crystal & symmetry & system & measured & functional & theoretical E_gap [eV] \\
\hline
Mg2NbN3 & P21/c & - & - & HSE06 & 2.21 \\
PdAsSe & P21/c & - & - & HSE06 & 0.00 \\
CsRb2PF6 & R3 & - & - & HSE06 & 5.99 \\
SrMgAsF & P4/nmm & - & - & HSE06 & 2.16 \\
InS & Pnnm & - & band gap = 1.9 eV (single crystal, 300 K, optical measurements) & HSE06 & 2.20 \\
WRh2Ir & Cmcm & - & - & r²SCAN & 0.00 \\
Ba2In5Ga3 & P-4m2 & - & - & r²SCAN & 0.00 \\
MgCoGe & P4/nmm & (100) surface, 17.3 Å film & - & r²SCAN & 0.00 \\